[DFT-r2SCAN] ordered GaP0.25As0.75 (Pm): lowest zone-center optical phonon frequency (negative if imaginary) = 64.71 cm⁻¹, average linear thermal expansion coefficient at 300 K = 6.082 ppm/°C, macroscopic Grüneisen parameter at 300 K = 0.812, Cp (300 K) = 45.88 J/(mol K), absolute entropy at 298.15 K = 60.40 J/(mol K)
[DFT-r2SCAN] post-perovskite calcium tin oxide (CaSnO3): lowest zone-center optical phonon frequency (negative if imaginary) = 90.29 cm⁻¹, average linear thermal expansion coefficient at 300 K = 8.467 ppm/°C, macroscopic Grüneisen parameter at 300 K = 1.429, Cp (300 K) = 98.65 J/(mol K), absolute entropy at 298.15 K = 93.30 J/(mol K); vs measured: CaSnO3 (Pnma): standard entropy 83.7 J/(mol K) (298 K)
[DFT-r2SCAN] ordered In2P0.5As0.5Bi (P-42m): lowest zone-center optical phonon frequency (negative if imaginary) = 32.91 cm⁻¹, average linear thermal expansion coefficient at 300 K = 4.747 ppm/°C, macroscopic Grüneisen parameter at 300 K = 0.542, Cp (300 K) = 95.92 J/(mol K), absolute entropy at 298.15 K = 173.08 J/(mol K)
[DFT-PBEsol] GaCdSbS (R3m): lowest zone-center optical phonon frequency (negative if imaginary) = 45.13 cm⁻¹, average linear thermal expansion coefficient at 300 K = 7.026 ppm/°C, linear thermal expansion coefficient perpendicular to the c axis at 300 K = 7.381 ppm/°C, linear thermal expansion coefficient parallel to the c axis at 300 K = 6.317 ppm/°C, macroscopic Grüneisen parameter at 300 K = 0.793, Cp (300 K) = 94.48 J/(mol K)
[DFT-r2SCAN] AlNbTaTi (F-43m): lowest zone-center optical phonon frequency (negative if imaginary) = 142.4 cm⁻¹, average linear thermal expansion coefficient at 300 K = 6.726 ppm/°C, macroscopic Grüneisen parameter at 300 K = 1.410, Cp (300 K) = 95.00 J/(mol K), absolute entropy at 298.15 K = 124.00 J/(mol K)
[DFT-r2SCAN] AgLaMgP2 (P3m1): lowest zone-center optical phonon frequency (negative if imaginary) = 88.59 cm⁻¹, average linear thermal expansion coefficient at 300 K = 12.15 ppm/°C, linear thermal expansion coefficient perpendicular to the c axis at 300 K = 12.07 ppm/°C, linear thermal expansion coefficient parallel to the c axis at 300 K = 12.31 ppm/°C, macroscopic Grüneisen parameter at 300 K = 1.622, Cp (300 K) = 117.50 J/(mol K)
[PET-OMAD-S (machine-learned potential)] Mo2TaZr (Fm-3m): lowest zone-center optical phonon frequency (negative if imaginary) = 139.5 cm⁻¹, average linear thermal expansion coefficient at 300 K = 7.858 ppm/°C, macroscopic Grüneisen parameter at 300 K = 1.752, Cp (300 K) = 96.68 J/(mol K), absolute entropy at 298.15 K = 143.32 J/(mol K)
[DFT-PBEsol] ordered Ta0.5Nb0.5As (Imm2): lowest zone-center optical phonon frequency (negative if imaginary) = 134.0 cm⁻¹, average linear thermal expansion coefficient at 300 K = 6.022 ppm/°C, macroscopic Grüneisen parameter at 300 K = 1.480, Cp (300 K) = 46.30 J/(mol K), absolute entropy at 298.15 K = 57.28 J/(mol K)
[PET-OMAD-S (machine-learned potential)] hcp Pd (P63/mmc): lowest zone-center optical phonon frequency (negative if imaginary) = 76.02 cm⁻¹, average linear thermal expansion coefficient at 300 K = 10.99 ppm/°C, linear thermal expansion coefficient perpendicular to the c axis at 300 K = 15.56 ppm/°C, linear thermal expansion coefficient parallel to the c axis at 300 K = 1.855 ppm/°C, macroscopic Grüneisen parameter at 300 K = 2.371, Cp (300 K) = 24.46 J/(mol K); vs measured: Pd (Fm-3m): linear thermal expansion coefficient 11.76 10⁻⁶/K (273 to 373 K), linear thermal expansion coefficient 11.8 10⁻⁶/K (298 K, CRC Handbook value), linear thermal expansion coefficient 11.9 10⁻⁶/K (273 to 373 K, mean coefficient), Grüneisen parameter 2.26; Pd (fcc, Fm-3m): heat capacity 25.8 J/(mol K) (293 K)
[DFT-PBEsol] CdP2 (I4122): lowest zone-center optical phonon frequency (negative if imaginary) = 60.57 cm⁻¹, average linear thermal expansion coefficient at 300 K = 7.350 ppm/°C, macroscopic Grüneisen parameter at 300 K = 0.696, Cp (300 K) = 66.39 J/(mol K), absolute entropy at 298.15 K = 91.38 J/(mol K); vs measured: CdP2 (P43212): heat capacity 68.19 J/(mol K) (300 K)
[DFT-PBEsol] Cu2HgSiS4 (I-42m): lowest zone-center optical phonon frequency (negative if imaginary) = 44.19 cm⁻¹, average linear thermal expansion coefficient at 300 K = 7.553 ppm/°C, macroscopic Grüneisen parameter at 300 K = 0.977, Cp (300 K) = 178.48 J/(mol K), absolute entropy at 298.15 K = 252.72 J/(mol K)
[DFT-r2SCAN] Ba2TiPdO6 (Fm-3m): lowest zone-center optical phonon frequency (negative if imaginary) = 132.8 cm⁻¹, average linear thermal expansion coefficient at 300 K = 10.94 ppm/°C, macroscopic Grüneisen parameter at 300 K = 2.107, Cp (300 K) = 208.7 J/(mol K), absolute entropy at 298.15 K = 216.4 J/(mol K)
[PET-OMAD-S (machine-learned potential)] Ti2TaAl5 (I4/mmm): lowest zone-center optical phonon frequency (negative if imaginary) = 132.5 cm⁻¹, average linear thermal expansion coefficient at 300 K = 10.34 ppm/°C, macroscopic Grüneisen parameter at 300 K = 1.552, Cp (300 K) = 180.40 J/(mol K), absolute entropy at 298.15 K = 200.24 J/(mol K)
[DFT-PBEsol] AlPSe4 (I-4): lowest zone-center optical phonon frequency (negative if imaginary) = 55.21 cm⁻¹, relative permittivity εr (electronic contribution, averaged over directions) = 7.308, average linear thermal expansion coefficient at 300 K = 13.74 ppm/°C, macroscopic Grüneisen parameter at 300 K = 0.573, Cp (300 K) = 136.14 J/(mol K), absolute entropy at 298.15 K = 208.08 J/(mol K)
[DFT-PBEsol] Al2GaAs3 (Immm): lowest zone-center optical phonon frequency (negative if imaginary) = 72.59 cm⁻¹, average linear thermal expansion coefficient at 300 K = 16.47 ppm/°C, macroscopic Grüneisen parameter at 300 K = 1.950, Cp (300 K) = 148.74 J/(mol K), absolute entropy at 298.15 K = 227.10 J/(mol K)
[DFT-r2SCAN] Rh2CuGa (Fm-3m): lowest zone-center optical phonon frequency (negative if imaginary) = 176.0 cm⁻¹, average linear thermal expansion coefficient at 300 K = 10.12 ppm/°C, macroscopic Grüneisen parameter at 300 K = 2.142, Cp (300 K) = 97.88 J/(mol K), absolute entropy at 298.15 K = 129.80 J/(mol K)
[DFT-r2SCAN] Al2Ga2N3Sb (Cmm2): lowest zone-center optical phonon frequency (negative if imaginary) = 97.78 cm⁻¹, average linear thermal expansion coefficient at 300 K = 7.872 ppm/°C, macroscopic Grüneisen parameter at 300 K = 1.296, Cp (300 K) = 164.16 J/(mol K), absolute entropy at 298.15 K = 177.04 J/(mol K)
[PET-OMAD-S (machine-learned potential)] VNbAs2P2 (Cm): lowest zone-center optical phonon frequency (negative if imaginary) = 148.6 cm⁻¹, average linear thermal expansion coefficient at 300 K = 7.673 ppm/°C, macroscopic Grüneisen parameter at 300 K = 1.311, Cp (300 K) = 134.70 J/(mol K), absolute entropy at 298.15 K = 147.78 J/(mol K)
[PET-OMAD-S (machine-learned potential)] TaAl (P63/mmc): lowest zone-center optical phonon frequency (negative if imaginary) = 81.07 cm⁻¹, average linear thermal expansion coefficient at 300 K = 7.461 ppm/°C, linear thermal expansion coefficient perpendicular to the c axis at 300 K = 6.198 ppm/°C, linear thermal expansion coefficient parallel to the c axis at 300 K = 9.988 ppm/°C, macroscopic Grüneisen parameter at 300 K = 1.543, Cp (300 K) = 46.22 J/(mol K); vs measured: TaAl (phase not stated): linear thermal expansion coefficient 11.43 10⁻⁶/K
[DFT-PBEsol] Al2CoFe (Fm-3m), pressurized to 15 GPa: lowest zone-center optical phonon frequency (negative if imaginary) = 275.5 cm⁻¹, average linear thermal expansion coefficient at 300 K = 6.425 ppm/°C, macroscopic Grüneisen parameter at 300 K = 1.497, Cp (300 K) = 85.08 J/(mol K), absolute entropy at 298.15 K = 76.68 J/(mol K)
[DFT-PBEsol] ordered MgS0.2Se0.8 (Immm): lowest zone-center optical phonon frequency (negative if imaginary) = 88.31 cm⁻¹, average linear thermal expansion coefficient at 300 K = 16.52 ppm/°C, macroscopic Grüneisen parameter at 300 K = 1.689, Cp (300 K) = 47.88 J/(mol K), absolute entropy at 298.15 K = 64.16 J/(mol K), relative permittivity εr (electronic contribution, averaged over directions) = 6.399
[DFT-PBEsol] SnSrLa2O6 (R-3): lowest zone-center optical phonon frequency (negative if imaginary) = 114.8 cm⁻¹, relative permittivity εr (electronic contribution, averaged over directions) = 4.334, average linear thermal expansion coefficient at 300 K = 2.964 ppm/°C, macroscopic Grüneisen parameter at 300 K = 0.361, Cp (300 K) = 209.6 J/(mol K), absolute entropy at 298.15 K = 246.1 J/(mol K)
[PET-OMAD-S (machine-learned potential)] GaY2Ag (Fm-3m): lowest zone-center optical phonon frequency (negative if imaginary) = 81.11 cm⁻¹, average linear thermal expansion coefficient at 300 K = 15.47 ppm/°C, macroscopic Grüneisen parameter at 300 K = 1.740, Cp (300 K) = 99.68 J/(mol K), absolute entropy at 298.15 K = 175.88 J/(mol K)
[DFT-PBEsol] PdTaSi (Pnma): lowest zone-center optical phonon frequency (negative if imaginary) = 84.45 cm⁻¹, average linear thermal expansion coefficient at 300 K = 7.713 ppm/°C, macroscopic Grüneisen parameter at 300 K = 2.010, Cp (300 K) = 69.60 J/(mol K), absolute entropy at 298.15 K = 90.60 J/(mol K)
[PET-OMAD-S (machine-learned potential)] AgPtZrMg (F-43m): lowest zone-center optical phonon frequency (negative if imaginary) = 76.54 cm⁻¹, average linear thermal expansion coefficient at 300 K = 12.78 ppm/°C, macroscopic Grüneisen parameter at 300 K = 2.155, Cp (300 K) = 97.32 J/(mol K), absolute entropy at 298.15 K = 157.88 J/(mol K)
[PET-OMAD-S (machine-learned potential)] AlCo2Si2 (P-3m1): lowest zone-center optical phonon frequency (negative if imaginary) = 219.1 cm⁻¹, average linear thermal expansion coefficient at 300 K = 9.262 ppm/°C, linear thermal expansion coefficient perpendicular to the c axis at 300 K = 12.57 ppm/°C, linear thermal expansion coefficient parallel to the c axis at 300 K = 2.637 ppm/°C, macroscopic Grüneisen parameter at 300 K = 1.682, Cp (300 K) = 107.60 J/(mol K)
[DFT-r2SCAN] AgMo3 (Cmmm): lowest zone-center optical phonon frequency (negative if imaginary) = 33.72 cm⁻¹, average linear thermal expansion coefficient at 300 K = 8.277 ppm/°C, macroscopic Grüneisen parameter at 300 K = 2.095, Cp (300 K) = 97.68 J/(mol K), absolute entropy at 298.15 K = 135.28 J/(mol K)
[DFT-PBEsol] SnTe3 (P4/mmm): lowest zone-center optical phonon frequency (negative if imaginary) = 38.79 cm⁻¹, average linear thermal expansion coefficient at 300 K = 19.66 ppm/°C, linear thermal expansion coefficient perpendicular to the c axis at 300 K = 13.71 ppm/°C, linear thermal expansion coefficient parallel to the c axis at 300 K = 31.56 ppm/°C, macroscopic Grüneisen parameter at 300 K = 2.273, Cp (300 K) = 103.60 J/(mol K)
[DFT-r2SCAN] GaCoFeTi (F-43m): lowest zone-center optical phonon frequency (negative if imaginary) = 243.5 cm⁻¹, average linear thermal expansion coefficient at 300 K = 7.832 ppm/°C, macroscopic Grüneisen parameter at 300 K = 1.605, Cp (300 K) = 90.40 J/(mol K), absolute entropy at 298.15 K = 95.36 J/(mol K)
[DFT-PBEsol] Hf2ZrTiO8 (Cmm2): lowest zone-center optical phonon frequency (negative if imaginary) = 79.51 cm⁻¹, average linear thermal expansion coefficient at 300 K = 4.064 ppm/°C, macroscopic Grüneisen parameter at 300 K = 0.998, Cp (300 K) = 231.8 J/(mol K), absolute entropy at 298.15 K = 231.6 J/(mol K)
[DFT-r2SCAN] Al2NiTi (Cmcm): lowest zone-center optical phonon frequency (negative if imaginary) = 161.7 cm⁻¹, average linear thermal expansion coefficient at 300 K = 9.424 ppm/°C, macroscopic Grüneisen parameter at 300 K = 1.534, Cp (300 K) = 90.00 J/(mol K), absolute entropy at 298.15 K = 95.72 J/(mol K)
[DFT-r2SCAN] BaAs2Bi (C2/m): lowest zone-center optical phonon frequency (negative if imaginary) = 15.36 cm⁻¹, average linear thermal expansion coefficient at 300 K = 17.03 ppm/°C, macroscopic Grüneisen parameter at 300 K = 1.294, Cp (300 K) = 99.08 J/(mol K), absolute entropy at 298.15 K = 189.24 J/(mol K)